First-principles data

Formula  Space group  Case  Functional  Remark  Result  experimental value
HgIn2Se2Te2  C2  Pb substituting for In (site 1 of 2), 1 in 10  GGA-PBEsol  doubtful  net spin moment of the cell 0.484 μB; largest spin moment on one atom 0.065 μB  -
VAlO₃  P6₃/mmc  -  MACE-MPA-0 (machine-learned potential)  without LO-TO splitting  highest zone-center phonon 575 cm-1  -
corderoite (Hg₃S₂Cl₂)  -  -  r2SCAN+rVV10  -  quadrupole coupling size (Cl) 9.38 MHz; highest NQR line (Cl) 4.69 MHz  -
Ca₇Mg₃  C2/m  -  r²SCAN  -  electrons outside the atoms per formula unit 0.66  -
a-Nb₂O₅-TiO₂-La₂O₃ (molar ratio 30.7:57.1:12.1)  -  -  r²SCAN  a learned potential made the glass  static dielectric constant 28.100  -
ScFe₂₂B₆  Fm3̄m  -  r²SCAN  -  mean Bader charge (Sc) 1.44 e; mean Bader charge (Fe) 0.20 e; mean Bader charge (B) -0.97 e  -
CdGaSbTe  Pmn2₁  temperature: 300  Boltzmann equation in the hybrid HSE06  -  mean lattice thermal conductivity in HSE06 at 300 K 6.25 W/(m K); lattice thermal conductivity in its worst direction at 300 K by the Boltzmann equation in HSE06 5.22 W/(m K); ratio of the best direction's lattice thermal conductivity to the worst's at 300 K by the Boltzmann equation in HSE06 1.40; mean width of the phonons, as a share of their frequency, at 300 K by the Boltzmann equation in HSE06 1.03 %; share of the lattice thermal conductivity that is tunnelling between modes at 300 K by the Boltzmann equation in HSE06 0.87 %  -
Sr3Cd2Sb2F4  I4/mmm  -  HSE06 with spin-orbit coupling where it matters, averaged at 300 K, over all directions  -  mean hole mass in HSE06 0.36 mₑ  -
a-Sn₀.₇₁Ga₀.₂₁In₀.₀₈O₁.₈₅₅  -  -  r2SCAN+rVV10  a learned potential made the glass  Cahill-Pohl minimum thermal conductivity at 300 K 0.99 W/(m K); Cahill-Pohl minimum thermal conductivity at high temperature 1.1 W/(m K); longitudinal speed of sound 5.44 km/s; transverse speed of sound 2.76 km/s  -
Pb2ZrTiO6  P4mm  -  r²SCAN  -  vibrational free energy (50 K) 54 meV/atom; vibrational free energy (100 K) 50 meV/atom; vibrational free energy (200 K) 36 meV/atom; vibrational free energy (298 K) 12 meV/atom; vibrational free energy (600 K) -97 meV/atom; vibrational free energy (1000 K) -299 meV/atom  -
Bi₂CdO₆  P321  -  r²SCAN  -  energy above hull 37 meV/atom; cohesive energy 3.51 eV/atom; density 8.32 g/cm³; formation energy with spin-orbit coupling -0.883 eV/atom  -
Cs₃Pb₂PaS₆  C2/m  -  r2SCAN+SOC  -  valence spin splitting 0.00 meV; valence spin splitting coefficient α 0.00 eV Å; conduction spin splitting 0.00 meV; conduction spin splitting coefficient α 0.00 eV Å  -
CsBa₂Br₅  P2₁/c  -  r2SCAN+rVV10  -  bulk modulus 20 GPa  -
C2H7N4NaO2  Pnma  -  r2SCAN+rVV10  -  mean Bader basin volume (Na) 8.6 Å³; mean Bader basin volume (C) 8.3 Å³; mean Bader basin volume (O) 18.4 Å³; mean Bader basin volume (N) 12.8 Å³; mean Bader basin volume (H) 3.6 Å³  -
wurtzite ZnS  P63mc  holes  PBEsol on HSE06 bands+SOC  -  conductivity mass at 300 K (a) 1.0 m_e; conductivity mass at 300 K (c) 1.5 m_e  -
MnNiGe  P6̄2m  -  r2SCAN+SOC  -  orbital moments (spins along c, Ni) 0.003 μB; orbital moments (spins along a, Ni) 0.002 μB  -
CoNi  Pnma  -  r²SCAN  -  log moment slope with log volume 0.45; hydrostatic bulk modulus 224 GPa  -
Mo₃As₅  Pm  -  r2SCAN+rVV10  -  calculated band gap 0.00 eV  -
MnRh  Pm3̄m  under biaxial strain of +0.8% in the (110) plane  PBEsol+DMFT  -  largest lasting moment of a d shell in the paramagnet 3.818 μB; largest instantaneous moment of a d shell 3.944 μB  -
Ca₂CmTaO₆  Pc  -  r²SCAN  -  sizes of spin moments (with spin-orbit coupling, Cm) 6.17 μB; net spin moment (with spin-orbit coupling) 6.83 μB per formula unit  -
YScIn₂N₄  P2/m  -  WC  -  electron effective mass 0.23 m_e  -
grandidierite MgAl₃SiO₆(BO₃)  -  -  r²SCAN  -  energy above hull 0.0 meV/atom; cohesive energy 6.40 eV/atom; density 2.93 g/cm³  -
A15 V3Pt  Pm-3n  -  r²SCAN  -  volume 13.7 Å³/atom  volume = 13.89 Å³/atom (diffraction)
TbRu2P2  I4/mmm  -  r²SCAN  -  states at the Fermi level per eV per atom of its element (Tb 5d) 0.44; states at the Fermi level per eV per atom of its element (Ru 4d) 0.47; states at the Fermi level per eV per atom of its element (P 3p) 0.14  -